Calculated properties

Zr2NbB4 (Immm) / PET-OMat-S (machine-learned potential) / volume 11.6 Å3/atom
α-cristobalite SiO2 (P41212) / DFT-r2SCAN / volume 14.4 Å3/atom; vs experiment: volume = 14.27 Å³/atom (296 K, diffraction)
Nb5VSn2 (P-4m2) / DFT-r2SCAN / volume 18.3 Å3/atom
CuBeGaSe3 (Cc) / DFT-r2SCAN / volume 20.2 Å3/atom
SrAuZnSi2 (I-4m2) / SCAN / volume 18.8 Å3/atom
Zr4AuAs (P4/mcc) / DFT-r2SCAN / volume 20.5 Å3/atom
NbFe4Au (F-43m) / r2SCAN+rVV10 / volume 13.4 Å3/atom
LaTcO4Cl (C2/m) / DFT-r2SCAN / volume 19.3 Å3/atom